At the r2SCAN+rVV10 level, Sr2TaO4 in I4/mmm shows an E_surf for the lowest-energy termination of the most easily formed face of 0.53 J m⁻². According to r2SCAN + SOC, NbMoCo6 in P-6m2 has a μ₀M_spin of 0.37 T. At the r²SCAN level, LaMn6Sn4Ge2 in P6/mmm shows a DOS at the Fermi level of 0.65 per eV per atom. According to r2SCAN+rVV10, Ag5In2Cl12 in C2/m has an rms displacement of Ag along the a axis at 298 K of 0.231 Å, a b-axis RMS displacement of Ag at 298 K of 0.143 Å, a 298 K rms displacement ⟨u_c²⟩^(1/2) of silver atoms of 0.205 Å, an rms displacement of In along the a axis at 298 K of 0.164 Å, a b-axis RMS displacement of In at 298 K of 0.125 Å and a 298 K rms displacement ⟨u_c²⟩^(1/2) of indium atoms of 0.148 Å. At the r2SCAN+rVV10 level, CaZn2Bi2 in P-3m1 shows a shortest Zn–Bi distance of 2.77 Å and a shortest Ca–Bi distance of 3.24 Å. According to r2SCAN+rVV10, C8H7BrO2 in P2_1 has a splitting of the top two valence bands of 0.00 eV. At the r²SCAN level, Ti3Ir2NiAl2Si in Amm2 shows a crystal density of 8.573 g/cm^3, a mean nearest-neighbor separation of 2.517 Å, a lattice parameter a of 2.995 Å, a unit-cell parameter b of 12.18 Å, a c of 7.102 Å and a ⟨d⟩ from the Al site to its 12 NNs of 2.780 Å. At the HSE level, Cd5OS4 in I-4m2 shows a calculated minimum direct energy gap of 1.749 eV. According to r2SCAN+rVV10, amorphous Ge14Sb5Te81 (remark: a learned potential made the glass) has a volumetric mass density of 5.55 g/cm^3. At the HSE level, a neutral C interstitial in SrLaAg2Ge2 in P-3m1 (24-atom cell) shows a near-Fermi-level density of states (DOS, window half-width ≈ 0.4 eV) of 0.348 states/eV per atom. According to r²SCAN, LaRhZn11 in C2/m has an average volume per atom of 15.7 Å³/atom. According to r²SCAN, CaZn2N2 in P-3m1 has a calculated bandgap of 1.13 eV. Measurements on it find a band gap of 1.9 eV (crystalline CaZn2N2, powder, 300 K, optical absorption). According to r2SCAN+U+rVV10 shifted to the HSE06 gap, CdMnCl4 in R-3m has a n(E ⊥ c) at 589 nm of 1.88 and an index of refraction for c-polarized light (589 nm) of 1.83. According to SCAN, Cd2HgSe2Te in P3m1 has an enthalpy of formation of -0.49 eV/atom. According to r²SCAN, Fe5Pd6Au in Immm has a Fe 3d PDOS at EF (states/eV/Fe atom) of 0.73, a Pd 4d PDOS at EF (states/eV/Pd atom) of 0.21 and an Au 5d PDOS at EF (states/eV/Au atom) of 0.14. According to r²SCAN, the (011) surface of AsSe2S in P1 has a surface ionisation potential from a semi-local functional of 5.71 eV and an E_vac − E_CBM (semilocal DFT) of 4.32 eV.